DFT results

According to r²SCAN+rVV10, Si2Se in Cmcm has a rms displacement along one axis at 298 K (Si) of 0.099 Å and a rms displacement along one axis at 298 K (Se) of 0.115 Å. At the r²SCAN+rVV10 level, LaCaSeS in R3m shows a states at the Fermi level of 0.41 per eV per atom. According to PBEsol, PbTi4SiN2 in P2/m has a volume of 13.6 Å³ per atom. At the r²SCAN+rVV10 level, Ca2IrSi in R3m shows an electrons per atom (filled shells, Ir 5d) of 8.4, a band centre from the Fermi level (filled shells, Ir 5d) of -2.97 eV, an electrons per atom (filled shells, Si 3p) of 3.3 and a band centre from the Fermi level (filled shells, Si 3p) of -3.45 eV. According to r2SCAN, Rh6MoTa in P-6m2 has an energy of formation of -0.45 eV per atom. According to HSE06, Mn2LiK3Cl9 in P-3m1 has a calculated band gap of 0.00 eV. According to r²SCAN+rVV10, SnAg2Rb2Te4 in Fmm2 has a calculated band gap of 0.64 eV. At the r2SCAN level, Ga2In2Ba in I4/mmm shows an energy of formation of -0.51 eV per atom. At the r2SCAN level, Ag6MnF12 in R-3 shows a calculated band gap of 0.00 eV. At the HSE06 level, Ba3As2O8 in R-3m shows a calculated least direct gap of 6.54 eV, a density of 5.55 g/cm³ and an energy above competing phases of -152 meV/atom. Experimentally, it has a density of 5.6 g/cm³ (trigonal). At the r²SCAN+rVV10 level, CuGaGeP3 in P1 shows an energy of formation of -0.21 eV per atom. According to r2SCAN, Zn2BaO3 in Immm has an energy of formation of -2.03 eV per atom. According to r²SCAN with hybrid band edges, 4H-SiC covered by In0.7Hf0.3O1.65 (remark: a learned potential made the glass) has a hole barrier of 2.178 eV. At the QSGW level, AlN in Fm-3m (-3% equibiaxial strain in (110), other strain components zero) shows a calculated smallest direct gap of 9.293 eV. In the lab, AlN (F-43m) shows a smallest direct gap of 5.93 eV (film, spectroscopic ellipsometry). At the r²SCAN+D3(BJ) level, Pt2Se3Te in P3m1 (uniaxial [1-100] strain of -1%) shows a lattice constant a of 3.794 Å, a lattice constant c of 10.38 Å, a density of 9.629 g/cm³, a mean distance to the nearest neighbour of 2.550 Å, a shortest distance from Se to its first shell of neighbours of 2.525 Å and a longest distance from Se to its first shell of neighbours of 2.559 Å. At the r²SCAN+U level, SrBiMn2O6 in I4mm shows a site moments (Mn) of 3.09 μB.